DFT results

ordered GeTe0.8Se0.2 in I4/mmm, electron carriers
functional: HSE06 + spin-orbit coupling
absolute Seebeck coefficient S(T = 900 K) at doping level N = 1e+18 cm⁻³: 112 uV/K
absolute Seebeck coefficient S(T = 900 K) at doping level N = 1e+20 cm⁻³: -262 uV/K
absolute Seebeck coefficient S(T = 900 K) at doping level N = 1e+21 cm⁻³: -145 uV/K

LuBi2O4Cl in P4/mmm
functional: HSE06
calculated lowest direct bandgap: 2.77 eV
calculated Eg^SOC: 2.28 eV
calculated SOC-corrected minimum direct gap: 2.57 eV

KMnP in P4/nmm
functional: HSE06
high-frequency dielectric constant: 6.37
n: 2.52
birefringence Δn: 0.438
below-bandgap Fresnel reflectance: 0.187
electronic polarizability αe: 10.2 Å³ per formula unit

CdGeN2 in I-42d, point defect Cd_Ge
functional: r2SCAN with HSE06 band edges
ε(-/2-) − Ev: 1.64 eV
Ec − ε(-/2-): 0.38 eV

AcCdSi in Imma
functional: r2SCAN
free-carrier plasma frequency: 3.74 eV
square root of the mean-square Fermi velocity: 5.25 ×10⁵ m/s
ρ0λ product: 19.7 ×10⁻¹⁶ Ω m²
ωp,min: 2.79 eV
maximum plasma energy ħω_p: 4.81 eV
ρλ along the most favorable axis: 11.9 ×10⁻¹⁶ Ω m²

ordered W0.25Mo0.75Se2 in P-6m2, point defect v_Mo, Wyckoff position 2h (1/3, 2/3, 0.25), at the chemical potential limit that most favours the defect
functional: r2SCAN+rVV10 with HSE06 band edges
defect formation energy at the valence band maximum (q = 0): 3.66 eV
defect formation energy at the valence band maximum (q = -1): 4.03 eV
defect formation energy at the valence band maximum (q = -4): 5.92 eV

MnO4Sn in Cmmm, T/K = 300
functional: r2SCAN+U
κph: 40 W/(m·K)
isotopically pure κph: 41 W/(m·K)
polycrystalline lattice thermal conductivity (100 nm grain size): 22 W/(m·K)
thermal diffusivity due to phonons: 14 mm²/s
constant-volume volumetric heat capacity ρc_v: 2.79 MJ/(m³ K)
anharmonic phonon linewidth as a percentage of phonon frequency (weighted by heat capacity): 0.77

ErCdGa in P-62m
functional: r2SCAN
mean Bader charge on erbium atoms: 1.49 e
mean Bader charge on cadmium atoms: -0.39 e
mean Bader charge on gallium atoms: -1.10 e

Al2B2Mn2Mo2Zn in Cmmm
functional: r2SCAN
average volume per atom: 12.3 A^3/atom

CsHfS3 in C2/c
functional: r2SCAN+rVV10 shifted to the HSE06 gap
calculated excess of the optical onset over the energy gap: 0.16 eV
direct absorption onset at α = 10 μm⁻¹: 3.26 eV
α_dir(589 nm): 0.00 per μm
ideal solar conversion efficiency of a 0.5 micron thick PV cell without phonon-assisted absorption: 6.0 %

BaMg7Zn5 in Imm2
functional: r2SCAN
Im ε_inter at ħω = 3 eV: 7.8
Im ε_inter at ħω = 5 eV: 1.9

Au2BaBiSb in P4/nmm, Sb-121 Moessbauer spectrometry
functional: r2SCAN+rVV10
isomer shift (IS) at the Sb site relative to InSb: 0.52 mm/s
Sb quadrupole interaction eQV_zz: -1.04 mm/s
EFG Vzz (Sb): 2.37 ×10²¹ V/m²
antimony electric field gradient (EFG) asymmetry parameter: 0.00

Ga5RuU in P4/mmm, +2.4% [001] uniaxial strain, lateral dimensions fixed
functional: PBEsol
average distance from each atom to its closest neighbor: 2.661 Å
min. U–1NN distance: 2.975 Å
longest center-to-vertex distance in the U coordination polyhedron: 3.416 Å

CdGeP2 chalcopyrite, gap: own, wavelength: 589, thickness: 500
functional: r2SCAN
calculated optical absorption edge minus bandgap: 0.20 eV
calculated Kane energy at the minimum direct band gap: 4.49 eV
optical constant n at 589 nm: 3.79
double refraction for 589 nm light: 0.039
expt.: refractive index 3.15 (chalcopyrite, at 10600 nm), size of the birefringence 0.0135 (at 2100 nm, optically positive, prism)

AsBO3 in Cc
functional: r2SCAN
formation energy per atom: -1.86 eV atom⁻¹

InO4Sb in P2_1/c
functional: r2SCAN
calculated density: 6.81 g/cm³
decomposition energy ΔEd (compound minus competing phases): -102 meV/atom
cohesive energy: 4.44 eV atom⁻¹
expt.: InO4Sb (tetragonal, P42/mnm): density 6.89 g/cm³ (calculated from lattice parameters)

AlBa2Pt6Si in R-3m
functional: r2SCAN
B0: 117 GPa

GaMgPdPt in F-43m
functional: r2SCAN
free-carrier plasma frequency: 7.54 eV
square root of the mean-square Fermi velocity: 9.32 ×10⁵ m/s
ρ0λ product: 8.29 ×10⁻¹⁶ Ω m²

Mg3Pd4Ti in P4/mmm
functional: r2SCAN
3d orbital population per Ti atom (occupied states): 2.8
centre of gravity of the occupied Ti 3d states with respect to the Fermi energy: -2.52 eV
4d orbital population per Pd atom (occupied states): 9.5
centre of gravity of the occupied Pd 4d states with respect to the Fermi energy: -3.50 eV

Ca2GaNi4Sn3 in P-4m2
functional: r2SCAN
EFG Vzz (Ca): 0.54 ×10²¹ V/m²
calcium electric field gradient (EFG) asymmetry parameter: 0.21
size of the Ca NMR quadrupolar coupling CQ: 0.537 MHz
highest Ca NQR frequency: 0.115 MHz
EFG Vzz (Ga): -1.90 ×10²¹ V/m²
gallium electric field gradient (EFG) asymmetry parameter: 0.00

P-4m2 AlInAs2(001) [zincblende (100)] on I-4 ZnIn2Se4(100)
functional: r2SCAN+rVV10
work of separation: 0.602 J m⁻²
shortest nearest-neighbor distance across the interface: 2.73 Å
interfacial dipole: -0.559 eV

AsFe2Te3 in Pm
functional: r2SCAN
total spin moment M_spin with spin–orbit coupling (SOC): 1.08 μB per formula unit

Au3SeTaTe3 in R3m
functional: MACE-MPA-0 (machine-learned potential)
lowest zone-centre optic mode frequency (negative when imaginary): 19.92 cm⁻¹

Ni2CoV2O8 in Cmce
functional: r2SCAN+U
site-projected magnetic moment of Ni: 1.68 Bohr magnetons
site-projected magnetic moment of Co: 2.58 Bohr magnetons
site-projected magnetic moment of V: 0.10 Bohr magnetons

C13H9Cl2NO3S in P-1
functional: r2SCAN+rVV10
2p orbital population per N atom (occupied states): 3.7
centroid of the occupied N 2p PDOS (E_VBM = 0): -5.25 eV
3p orbital population per S atom (occupied states): 1.5
centroid of the occupied S 3p PDOS (E_VBM = 0): -7.34 eV
3p orbital population per Cl atom (occupied states): 5.0
centroid of the occupied Cl 3p PDOS (E_VBM = 0): -2.76 eV

BaO6P2 in P2_12_12_1, T/K = 300
functional: r2SCAN
phonon thermal conductivity in the a direction inside one 100 nm grain: 2.7 W/(m·K)
intragranular κ_lat along the b axis (grain size 100 nm): 0.95 W/(m·K)
lattice contribution to the thermal conductivity along c within one grain of size 100 nm: 0.97 W/(m·K)

NaF (100)/GaSb (110) interface
functional: r2SCAN+rVV10 with HSE06 band edges
VBM of NaF relative to GaSb: -3.85 eV
CBM of NaF relative to GaSb: 4.37 eV

Cr2Mo4Ta3 in P-3m1, +2.25% [1-100] uniaxial strain, lateral dimensions fixed
functional: SevenNet-l3i5 (machine-learned potential)
E(ε) − E(0): 6.289 meV/atom
stress along the uniaxial loading direction (positive for tension): 5.558 GPa

ordered Zn0.5Hg0.5S in P3m1
functional: PBEsol+U+D4
lowest zone-centre optic mode frequency (negative when imaginary): 19.41 cm⁻¹

LaN2Zr in R-3m
functional: r2SCAN+rVV10
magnetic moment per atom: 0.00 μB per atom

dimorphite (As4S3) in Pnma
functional: OFR2
calculated lowest direct bandgap: 1.94 eV

zinc blende ClCu
functional: r2SCAN+rVV10
formation energy per atom: -0.58 eV atom⁻¹
expt.: formation enthalpy -137.2 kJ/mol (nantokite, 298 K)